Calculated properties

Compound	Symmetry	Case	Theory	Remark	Result	measured
Sn2Bi	Fmmm	-	r2SCAN+rVV10	-	L* 94; redness (a*) 0.00; CIELAB b* (+ yellow, − blue) 0.00; C*$_{ab}$ 0.00	-
NdBi$_{2}$O$_{4}$Cl	P4/mmm	-	r2SCAN	-	modulus of rigidity (G) 34.7 GPa; Young's modulus 89.9 GPa; Poisson's ratio ν 0.29; crystallographic density D$_{x}$ 7.85 g cm⁻³; bulk modulus under hydrostatic loading 66.2 GPa; universal anisotropy index A^U 2.6	-
ordered Mg$_{0.4}$Zn$_{0.6}$Te	I$\bar{4}$m2	-	HSE06	-	computed E$_{g}$ 2.47 eV	-
CsS3	P-1	holes	r2SCAN with spin–orbit coupling	-	thermopower S with 1e+18 carriers/cm³ at 300 K 632 uV/K; thermopower S with 1e+19 carriers/cm³ at 300 K 434 uV/K; thermopower S with 1e+20 carriers/cm³ at 300 K 236 uV/K	-
Ga5Al3As4Sb4	Cm	-	HSE06	doubtful: it includes the strain energy of another functional's geometry	formation energy from the elements -0.36 eV/atom	-
LiSi$_{2}$B	P4$_{2}$/nmc	conduction-band electrons	HSE06 with spin–orbit coupling	-	thermopower S with 1e+18 carriers/cm³ at 600 K -720 uV/K; thermopower S with 1e+19 carriers/cm³ at 600 K -522 uV/K; thermopower S with 1e+20 carriers/cm³ at 600 K -327 uV/K; thermopower S with 1e+21 carriers/cm³ at 600 K -144 uV/K	-
Ca$_{2}$PtRhSi$_{2}$	P2$_{1}$/m	superlattice with a 2 + 2 repeat	r2SCAN	-	cell volume per atom 19.8 Å^3/atom	-
film of orthorhombic BaZnOS (110) on rhombohedral InSe (0001), coincidence cell 2	-	-	r2SCAN+rVV10 with HSE06 band edges	-	valence band offset ΔE$_{v}$ (positive if lower in InSe) 0.757 eV; conduction band offset ΔE$_{c}$ (positive if lower in InSe) 3.01 eV	-
Sr$_{4}$InGe$_{3}$	Pmm2	-	r2SCAN	-	modulus of rigidity (G) 29.0 GPa; Young's modulus 69.7 GPa; Poisson's ratio ν 0.20; crystallographic density D$_{x}$ 4.62 g cm⁻³; bulk modulus under hydrostatic loading 38.9 GPa; universal anisotropy index A^U 0.13	-
ordered La$_{3}$AsTe$_{0.5}$S$_{1.5}$	C2/m	-	r2SCAN+rVV10	-	average La Bader charge 1.59 e; average As Bader charge -1.78 e; average Te Bader charge -1.36 e; average S Bader charge -1.54 e	-
BaRu2BP	I4mm	neutral Ba vacancy, 25-atom cell, from the pure elements	PET-OMAD-S (machine-learned potential)	-	E$_{form}$ 3.32 eV	-
Rb$_{6}$MgO$_{4}$	P6$_{3}$mc	-	r2SCAN	-	average Rb Bader charge 0.77 e; average Mg Bader charge 1.70 e; average O Bader charge -1.58 e	-
RuI$_{3}$	C2/m	-	LDA	-	density of states within about 0.2 eV of the Fermi energy 1.287 states/eV per atom; maximum atom-resolved spin moment 0.000 Bohr magnetons	-
Ga$_{2}$Se$_{5}$	C2/m	-	HSE06 with spin–orbit coupling	-	intrinsic electron or hole concentration at 900 K 1.1e+15 per cm³	-
InGaAlSb3	Imm2	interstitial H	r2SCAN+rVV10 with HSE06 band edges	-	(+1/-1) CTL above the VBM 0.41 eV; (+1/-1) CTL below the CBM 0.53 eV	-
cubic ZrIr$_{3}$ (100) on a cubic MgSe (100) substrate	-	-	r2SCAN+rVV10	this method failed a lab check: work of separation	work of separation 1.92 J/m2	-
C3H9ClSi	P21/m	-	rVV10	-	cell volume per atom 10.7 Å^3/atom	volume 11.72 Å³/atom (157 K, diffraction)
AgPdSe2	R-3m	-	r2SCAN	-	hyperbolic bandwidth 0.00 eV; mean interband ε″ (800–2500 nm) 42	-
Ba$_{7}$Zr(BO$_{3}$)$_{6}$	R$\bar{3}$	absolute temperature 300 K	r2SCAN	-	frequency below which phonons contribute 50% of κ$_{L}$ in 100 nm grains 39 cm⁻¹; frequency below which phonons contribute 90% of κ$_{L}$ in 100 nm grains 196 cm⁻¹	-
ordered Hf$_{0.5}$Zr$_{0.5}$O$_{2}$	Pc	Ta-for-Hf substitution neighboring an Al-for-Hf substitution, chemically ordered alloy	HSE06	some electrons of Al_Hf–Ta_Hf(-4) may be the host's own; Al_Hf–Ta_Hf(-4) may not be converged	total magnetic moment in charge state -4 0 Bohr magnetons	-
MgRuCuZn	Pmmm	under biaxial strain of +2.4% in the (001) plane	WC	-	cell volume per atom 14.0 Å^3/atom	-
SrPdAlSi$_{2}$	I$\bar{4}$m2	-	r2SCAN	-	Pd 4d orbital occupancy per atom 9.4; normalized first moment of the occupied Pd 4d projected density of states about E$_{F}$ -3.76 eV; Al 3p orbital occupancy per atom 2.2; normalized first moment of the occupied Al 3p projected density of states about E$_{F}$ -4.43 eV; Si 3p orbital occupancy per atom 3.2; normalized first moment of the occupied Si 3p projected density of states about E$_{F}$ -3.41 eV	-
monoclinic ZrO2	P21/c	Ge on Zr's site next to Mg on Zr's site	HSE06	the host may rearrange around Ge_Zr–Mg_Zr(0)	pairing energy (neutral pair from neutral constituents, positive if bound) 0.71 eV	-
CaZn7O8	P3m1	+0.75% biaxial strain in the (10-10) plane	SevenNet-l3i5 (machine-learned potential)	-	ΔE vs. the undeformed cell 0.656 meV per atom; mean in-plane stress σ$_{∥}$ (positive = tensile) 1.080 GPa	-